Formula  Space group  Theory  Result  experimental value
tetragonal ErNi2P2  I4/mmm  DFT (r2SCAN)  energy above hull 0.0 meV/atom; states at Fermi level 0.29 per eV per atom; unenhanced Sommerfeld coefficient 3.35 mJ/(mol K²); density 8.43 g/cm³  -
RhSnS$_{3}$  P2$_{1}$/m  r2SCAN+rVV10  energy above hull 89 meV/atom; cohesive energy 4.21 eV/atom; states at Fermi level 0.37 per eV per atom; unenhanced Sommerfeld coefficient 4.35 mJ/(mol K²); density 5.34 g/cm³; formation energy with spin-orbit coupling -0.500 eV/atom  -
Pd$_{15}$CuIn$_{4}$  P4/mmm  DFT (r2SCAN)  energy above hull 33 meV/atom; cohesive energy 4.14 eV/atom; states at Fermi level 0.67 per eV per atom; unenhanced Sommerfeld coefficient 31.8 mJ/(mol K²); density 11.27 g/cm³  -
Ca2BiSb  R3m  r2SCAN+rVV10  energy above hull 82 meV/atom; cohesive energy 3.39 eV/atom; states at Fermi level 0.09 per eV per atom; unenhanced Sommerfeld coefficient 0.84 mJ/(mol K²); density 5.10 g/cm³; formation energy with spin-orbit coupling -0.944 eV/atom  -
Zn2Cr2O7  C2/c  r2SCAN+U  energy above hull 108 meV/atom; states at Fermi level 0.04 per eV per atom; unenhanced Sommerfeld coefficient 1.1 mJ/(mol K²); density 4.14 g/cm³  -
Y$_{4}$RuIr  C2/c  DFT (r2SCAN)  energy above hull 10 meV/atom; cohesive energy 5.52 eV/atom; states at Fermi level 0.63 per eV per atom; unenhanced Sommerfeld coefficient 8.88 mJ/(mol K²); density 7.14 g/cm³; formation energy with spin-orbit coupling -0.533 eV/atom  -
Ba$_{6}$ZnIn$_{2}$  P4$_{2}$/mnm  DFT (r2SCAN)  energy above hull 24 meV/atom; cohesive energy 2.38 eV/atom; states at Fermi level 0.56 per eV per atom; unenhanced Sommerfeld coefficient 11.97 mJ/(mol K²); density 4.71 g/cm³  -
Eu3SbBr3  Pm-3m  r2SCAN+rVV10  energy above hull 34 meV/atom; cohesive energy 4.00 eV/atom; states at Fermi level 0.06 per eV per atom; unenhanced Sommerfeld coefficient 0.91 mJ/(mol K²); density 5.54 g/cm³; formation energy with spin-orbit coupling -1.930 eV/atom  -
Fe$_{5}$B$_{6}$  Cmmm  DFT (r2SCAN)  energy above hull 54 meV/atom; cohesive energy 5.68 eV/atom; states at Fermi level 0.47 per eV per atom; unenhanced Sommerfeld coefficient 12.2 mJ/(mol K²); density 6.60 g/cm³  -
LaCo$_{2}$Sb$_{2}$  I4/mmm  DFT (r2SCAN)  energy above hull 160 meV/atom; cohesive energy 4.19 eV/atom; states at Fermi level 0.42 per eV per atom; unenhanced Sommerfeld coefficient 4.90 mJ/(mol K²); density 8.08 g/cm³; formation energy with spin-orbit coupling -0.490 eV/atom  -
Cu$_{3}$FeCr$_{8}$Se$_{16}$  P$\bar{4}$m2  DFT (r2SCAN)  energy above hull 1 meV/atom; cohesive energy 3.74 eV/atom; states at Fermi level 0.23 per eV per atom; unenhanced Sommerfeld coefficient 15.4 mJ/(mol K²); density 5.67 g/cm³  -
WSe$_{2}$  C2/m  r2SCAN+rVV10  energy above hull 97 meV/atom; cohesive energy 5.12 eV/atom; states at Fermi level 0.13 per eV per atom; unenhanced Sommerfeld coefficient 0.87 mJ/(mol K²); density 8.80 g/cm³; formation energy with spin-orbit coupling -0.502 eV/atom  WSe2 (P63/mmc): cohesive energy = 5.13 eV per atom (heats of formation), formation enthalpy = -190 kJ/mol (at 298 K); WSe2 (hexagonal, P63/mmc): density = 9 g/cm³